DFT results

Calculations on FeNdGe2 (P-1, triclinic) with r2SCAN meta-GGA (remark: metallic, and in good metals electrons carry most of the heat) yield a Debye temperature (Θ_D) of 288 K and a minimum lattice thermal conductivity of 0.69 W/m·K. With r²SCANh, we obtain for rock-salt PbTe (Fm-3m, cubic) a Debye temperature (Θ_D) of 186 K. Measurements on it find a Debye temperature of 125 K (cubic, single crystal). With B3LYP, we obtain for Mn5Si3-type Zr5Si3 (P6_3/mcm, hexagonal) a Debye temperature (Θ_D) of 466 K. Experiment gives it a Debye temperature of 434 K (calorimetric, low-temperature specific heat). With r²SCANh, we obtain for Al20V2La (Fd-3m, cubic) a Debye temperature (Θ_D) of 584 K. Experiment gives it a Debye temperature of 430 K (CeCr2Al20-type cubic, powder, calorimetric, heat capacity).